xenotime YPO4: theory against experiment

Static dielectric constant
- expt.: 8.1 (xenotime, natural mineral)
- calculated, PBEsol: 9
- calculated, r2SCAN: 8.59
- calculated, HSE06: 8.6
- calculated, PBE: 9.485
- calculated, r2SCAN0: 8

Volume
- expt.: 11.94 Å³/atom (diffraction)
- expt.: 11.87 Å³/atom (diffraction)
- expt.: 11.90 Å³/atom (diffraction)
- calculated, revPBE: 12.56 Å³/atom
- calculated, PBE0: 11.95 Å³/atom
- calculated, r2SCAN: 11.97 Å³/atom
- calculated, vdW-DF-cx: 11.94 Å³/atom
- calculated, RPBE: 12.66 Å³/atom
- calculated, LAK: 12.13 Å³/atom
- calculated, LDA: 11.5 Å³/atom
- calculated, revTPSS: 12.08 Å³/atom
- calculated, HSEsol: 11.68 Å³/atom
- calculated, PBE: 12.27 Å³/atom
- calculated, HSE06: 11.96 Å³/atom
- calculated, BEEF-vdW: 12.34 Å³/atom
- calculated, PBEsol: 11.86 Å³/atom
- calculated, rev-vdW-DF2: 12.03 Å³/atom

Heat capacity at 300 K
- expt.: 99.24 J/(mol K) (heat capacity, 298.15 K, experimental value quoted from Gavrichev et al. 2010)
- expt.: 103.81 J/(mol K) (heat capacity, 298 K)
- calculated, PBEsol: 100.6 J/(K mol YPO4)
- calculated, PBEsol, quasi-harmonic to first order, at constant pressure, with the electrons' part, if any: 100.8 J/(K mol YPO4)
- calculated, r2SCAN: 98.94 J/(K mol YPO4)
- calculated, PET-OMAD-S (machine-learned potential): 101.2 J/(K mol YPO4)
- calculated, r2SCAN, quasi-harmonic to first order, at constant pressure, with the electrons' part, if any: 99 J/(K mol YPO4)

Highest zone-center phonon (calculated without LO-TO splitting)
- expt.: 1058 cm⁻¹ (Raman)
- calculated, vdW-DF2: 961 cm⁻¹
- calculated, r2SCAN+D3: 1064 cm⁻¹
- calculated, LDA: 1060 cm⁻¹
- calculated, revTPSS: 1035 cm⁻¹
- calculated, rVV10: 990 cm⁻¹
- calculated, PBE0: 1074 cm⁻¹
- calculated, SCAN: 1062 cm⁻¹
- calculated, PET-MAD, harmonic, on a structure that the potential relaxed and DFT didn't: 1019 cm⁻¹
- calculated, BEEF-vdW: 1007 cm⁻¹
- calculated, r2SCANh: 1074 cm⁻¹
- calculated, HSE06: 1074 cm⁻¹
- calculated, r2SCAN: 1057 cm⁻¹
- calculated, PBE+D3: 1026 cm⁻¹
- calculated, r2SCAN+rVV10: 1062 cm⁻¹

Density
- expt.: 4.307 g/cm³ (xenotime (zircon type), 299 K, X-ray density, X-ray diffraction)
- expt.: 4.31 g/cm³
- expt.: 4.277 g/cm³ (xenotime, X-ray cell)
- expt.: 4.25 g/cm³ (xenotime)
- calculated, r2SCAN+D4: 4.29 g/cm³
- calculated, PBE: 4.145 g/cm³
- calculated, HSE06: 4.25 g/cm³
- calculated, r2SCAN: 4.25 g/cm³
- calculated, LDA: 4.42 g/cm³
- calculated, r2SCAN0: 4.31 g/cm³
- calculated, r2SCAN+rVV10: 4.29 g/cm³
- calculated, PBEsol: 4.292 g/cm³

Lattice constant a
- expt.: 6.89 Å (xenotime, natural mineral)
- expt.: 6.88 Å (xenotime, natural mineral)
- expt.: 6.885 Å
- calculated, LDA: 6.812 Å
- calculated, r2SCANh: 6.892 Å
- calculated, r2SCAN: 6.903 Å
- calculated, r2SCAN+rVV10: 6.876 Å
- calculated, PBE0: 6.91 Å
- calculated, HSE06: 6.91 Å
- calculated, MS2: 6.905 Å
- calculated, revPBE: 7.045 Å
- calculated, r2SCAN+D3: 6.879 Å
- calculated, HSEsol: 6.852 Å
- calculated, PBEsol: 6.883 Å
- calculated, vdW-DF3-opt2: 6.899 Å
- calculated, PBE: 6.975 Å
- calculated, HSE06+D3: 6.849 Å